crystal	symmetry	method	calculated band gap [eV]	experiment
monoclinic CdZn3Se4	Pm	DFT-HSE06	2.1	CdZn3Se4 (alloy, F-43m): band gap 2.46 eV (film, 15 K, photoluminescence)